Cs2 O14 Pu3 Se2 (space group P-1, No. 2) by r2SCAN => volume 19.3 Å³ per atom
C2 Si1 Zr4 (space group Cmcm, No. 63) by r2SCAN => resistivity × MFP, worst axis 25.8 ×10⁻¹⁶ Ω m²
LaYRu2Zn (space group Imm2) by r2SCAN => absolute value of the nuclear quadrupole coupling constant of zinc 27.2 MHz, position of the highest-frequency peak in the zinc NQR spectrum 7.74 MHz
MgZnTe2 (space group P-4m2) by evGW0 from r2SCAN => smallest direct gap from eigenvalue self-consistent GW0 3.19 eV
amorphous Ge25Te75 by r2SCAN+rVV10 (remark: a learned potential made the glass) => mass density ρm 5.43 g/cm3
YbIn3 (space group Pm-3m) by HSEsol => ΔHf -0.41 eV per atom
Al1 Ba2 Mg3 (space group R-3m, No. 166) by r2SCAN => ħω_p (intraband, unscreened) 3.37 eV, minimum unscreened ħω_p over polarizations 3.19 eV, lowest plasmon energy 9.38 eV, plasmonic figure of merit −ε′/ε″ at 633 nm 0.46, solar absorptance αs (opaque) 36 %, visible transmittance T_vis at a film thickness of 10 nm 35 %
Co2 Mn1 Pb3 (space group Cmmm, No. 65), in the MnCo2Sn3 lattice by HSE06 (remark: doubtful: it relaxed to a cell whose proportions differ from the given one's by over 8%) => frequency of the lowest Γ-point optical mode (negative values denote imaginary frequencies) 58.82 cm-1
As2 Na1 O6 Rb1 (space group C2/c, No. 15) by r2SCAN => oxygen 2p occupation number per atom 5.0, occupied O 2p band center relative to the valence band maximum -2.10 eV
scheelite-type hafnium germanate, (001) biaxial strain, ε = -1.2% by HSE06+BSE => binding energy Eb of the lowest-energy direct exciton 0.425 eV, lowest bright exciton energy 6.051 eV, refractive index n at 589 nm with electron-hole interaction 2.100
Ga2 N8 Si3 Zn3 (space group Cmm2, No. 35) by B3PW91 => theoretical largest spacing between adjacent energy levels near the Fermi level 2.042 eV, theoretical gap between the highest occupied and lowest unoccupied levels 2.042 eV
F4 Ga1 Tl1 (space group C2/c, No. 15) by r2SCAN => theoretical minimum direct energy gap 4.72 eV, theoretical Eg^SOC 4.59 eV
Mn2 Se4 Y1 (space group Cmcm, No. 63) by r2SCAN + SOC => Y orbital moment for magnetization along the a axis -0.002 μB, orbital magnetic moment of yttrium with spins along c -0.002 μB
Hf1 Mn1 Rh2 (space group P4/mmm, No. 123) by r2SCAN => absolute value of the nuclear quadrupole coupling constant of manganese 9.58 MHz, position of the highest-frequency peak in the manganese NQR spectrum 2.87 MHz, zz component of the Rh electric-field-gradient tensor in its principal axis system -7.86 ×10²¹ V/m², EFG asymmetry parameter η at the Rh site 0.08
Mg2 S1 Se2 Zn1 (space group Cmc21, No. 36), T/K = 300 by r2SCAN => frequency ω at which the normalized cumulative κL of 100 nm grains reaches 50% 60 cm-1, frequency ω at which the normalized cumulative κL of 100 nm grains reaches 90% 121 cm-1
amorphous SnO2, Si on Sn's site, mean over sites by r2SCAN (remark: the same calculation in HSE06 failed its lab check; a learned potential made the glass; only 2 of 6 sites gave a value) => E(0/2-) - E_VBM 2.08 eV
Sn6TeSe3S2 (space group C2/m) by r2SCAN+rVV10 => centre of gravity of the occupied Te 5p states with respect to the Fermi energy -3.08 eV, selenium 4p occupation number per atom 4.5, centre of gravity of the occupied Se 4p states with respect to the Fermi energy -3.55 eV, sulfur 3p occupation number per atom 4.6, centre of gravity of the occupied S 3p states with respect to the Fermi energy -3.75 eV
Ir1 P1 Te1 (space group P21/c, No. 14) by r2SCAN => non-SOC r2SCAN band gap 0.88 eV
Ge6 Mn6 Sc1 (space group P6/mmm, No. 191) by r2SCAN => largest local moment 2.42 μB, net magnetization 0.00 T, magnitude of the spin polarization at the Fermi level 0.00 %, min(E_non-FM) − EFM -15 meV per magnetic atom [experiment: ordered moment 2.12 μB (for Mn, 1.5 K, neutron powder diffraction)]
Ta4ZnPd5 (space group Cmmm) by PBEsol => frequency of the lowest Γ-point optical mode (negative values denote imaginary frequencies) 75.74 cm-1
As1 Br1 Cd3 I2 (space group Pm, No. 6) by r2SCAN => non-SOC r2SCAN band gap 1.46 eV
Yb3Rh4Ge13 (space group Pm-3n) by r2SCAN => DOS(EF) 0.54 per eV per atom
In1 Pb1 Te6 Tl8 (space group I4/m, No. 87) by r2SCAN+rVV10 => bulk elastic modulus 33 GPa
ZnO/Mg0.375Cd0.0625Zn0.5625O interface, strained to ZnO (0001) by HSE06 + SOC (remark: this method failed a lab check: barrier for holes) => valence band offset (first layer relative to the second layer) 0.322 eV